Computed values

alpha-cobalt(II) iodide (space group P-3m1), at T = 300 K
functional: r2SCAN+U+rVV10
phonon frequency at 50% of cumulative κ_lat (grain size 100 nm): 52 1/cm
phonon frequency at 90% of cumulative κ_lat (grain size 100 nm): 88 1/cm

TiV5Mo6 (space group Immm)
functional: r²SCAN
titanium 3d density of states at the Fermi energy per eV per titanium atom: 1.09
vanadium 3d density of states at the Fermi energy per eV per vanadium atom: 0.72
molybdenum 4d density of states at the Fermi energy per eV per molybdenum atom: 0.68

6H-SiC(0001) covered by bismuth
functional: r2SCAN with HSE06 band edges
remark: this method failed its lab check
n-type Schottky barrier height: 0.98 eV
p-type Schottky barrier height: 1.93 eV

rhombohedral BiFeO3 (space group R3c)
functional: SCAN+rVV10
largest local spin magnetic moment μ_spin: 3.957 Bohr magnetons
measured: ordered moment = 3.9 μB (for Fe, give or take 0.2, including the spin that spreads onto neighbouring oxygen, at 5 K, by inelastic neutron scattering, on a single crystal)

ordered Cs0.5Na0.5HgI3 (space group R-3)
functional: r2SCAN+rVV10
Na quadrupolar coupling magnitude: 0.059 MHz
highest pure quadrupole resonance frequency of sodium: 0.029 MHz
iodine electric field gradient (Vzz): 55.6 ×10²¹ V/m²
asymmetry parameter of the electric field gradient at I: 0.18
I quadrupolar coupling magnitude: 925 MHz
highest pure quadrupole resonance frequency of iodine: 276 MHz

zinc tin phosphide (100) on an InGaP2(001) [zincblende (100)] substrate, coincidence cell 2
functional: r2SCAN+rVV10
remark: not checked against measurements
valence band offset Ev(film) − Ev(substrate): 0.09 eV
conduction band offset Ec(film) − Ec(substrate): 0.00 eV

CdCu2SSe3Sn (space group Cm)
functional: HSE06 + spin-orbit coupling
minimum electron effective mass m*e,min over all directions: 0.10 m₀
maximum electron effective mass m*e,max over all directions: 0.12 m₀
DOS effective mass md* of the conduction band: 0.10 m₀
Nc at room temperature: 8.3e+17 cm^-3
hole mass: 0.74 m₀
minimum hole effective mass over all directions: 0.56 m₀

Ga8Mg2Pt (space group P4/mmm)
functional: r²SCAN
remark: metallic, and in good metals electrons carry most of the heat
bulk-to-shear modulus ratio: 5.65
speed of longitudinal sound waves: 3.55 km/s
transverse elastic wave velocity vt: 1.34 km/s
vm: 1.52 km/s
Debye characteristic temperature: 174 K
κL,min: 0.51 W/mK

LaNi4P12 (space group Im-3)
functional: r²SCAN
interband ε2 at 3 eV: 18
interband ε2 at 5 eV: 12

Hf2MgO5 (space group Cmcm), Al on the Hf site (Al_Hf)
functional: r2SCAN with HSE06 band edges
remark: further charges may be stable
photoluminescence linewidth at room temperature for recombination of a conduction-band electron with the defect in charge state 0: 0.87 eV

AgNi2S4V (space group P-42m), at T = 600 K
functional: r²SCAN
a-axis lattice thermal conductivity: 0.91 W/mK
lattice thermal conductivity along the b axis: 0.91 W/mK
κ_lat (c axis): 0.66 W/mK

PbS3Zr (space group Pnma), at T = 300 K
functional: r²SCAN
κL: 1.3 W/mK
κ_lat without phonon-isotope scattering: 1.3 W/mK
lattice thermal conductivity at a grain size of 100 nm: 1.0 W/mK
lattice heat diffusivity: 0.81 mm²/s
constant-volume heat capacity: 1.56 MJ/(m³ K)
heat-capacity-weighted anharmonic linewidth (% of frequency): 4.7

Co4FeSc (space group F-43m)
functional: r²SCAN
mean atomic volume: 13 Å³ per atom

W3Ti (space group Fm-3m)
functional: GGA-PBEsol
mean atomic volume: 16 Å³ per atom

As2CuLa (space group I4/mmm)
functional: r²SCAN
lanthanum electric field gradient (Vzz): 0.85 ×10²¹ V/m²
asymmetry parameter of the electric field gradient at La: 0.00
La quadrupolar coupling magnitude: 4.24 MHz
highest pure quadrupole resonance frequency of lanthanum: 0.909 MHz
copper electric field gradient (Vzz): 0.92 ×10²¹ V/m²
asymmetry parameter of the electric field gradient at Cu: 0.00

Dy2Na3Se6Sm (space group C2/m)
functional: r2SCAN+rVV10
DOS effective mass md* of the conduction band: 1.3 m₀
Nc at room temperature: 3.6e+19 cm^-3
energy of the next conduction band above the lowest one: 0.49 eV
hole mass: 0.82 m₀
hole DOS effective mass: 1.5 m₀
Nv at room temperature: 4.7e+19 cm^-3

O3VZn (space group P-1)
functional: r2SCAN+U
fractional change in magnetic moment per fractional change in volume: 0.23

ordered Hf0.8Zr0.2S1.6Te0.4, atomically thin sheet
functional: HSEsol+SOC
calculated widest band gap in the vicinity of the Fermi level: 0.626 eV
calculated energy of the lowest unoccupied state relative to the highest occupied state: 0.626 eV

FeNi4Pt7 (space group P-1)
functional: r²SCAN
g(EF): 0.82 per eV per atom

SrSc2Se4 (space group Pnma)
functional: r2SCAN+rVV10
average Bader volume per Sr atom: 18.8 Å3
average Bader volume per Sc atom: 10.8 Å3
average Bader volume per Se atom: 32.7 Å3

GeLaPd (space group I41md)
functional: r²SCAN
spectral width of the hyperbolic regime: 0.00 eV
mean interband ε″ (800–2500 nm): 36

C13H20ClGaN2O2 (space group P-1)
functional: r2SCAN+rVV10
splitting of the top two valence bands: 0.09 eV

Pb3SeTe2 (space group P-3m1)
functional: r²SCAN
lowest zone-center optical phonon frequency (negative if imaginary): 18.08 1/cm

Ni2SnY2 (space group Immm)
functional: r²SCAN
relative increase in electrical resistivity with temperature at room temperature: 0.35 % per K
specific electrical resistance at 77 K: 6.9 μΩ·cm
8 nm wire resistivity at room temperature along the best of three axes: 42 μΩ·cm
current-weighted carrier mean free path ℓ (300 K): 4.7 nm
Drude relaxation time at room temperature: 9.9 fs
carrier thermal conductivity at room temperature according to the Wiedemann–Franz law: 20 W/mK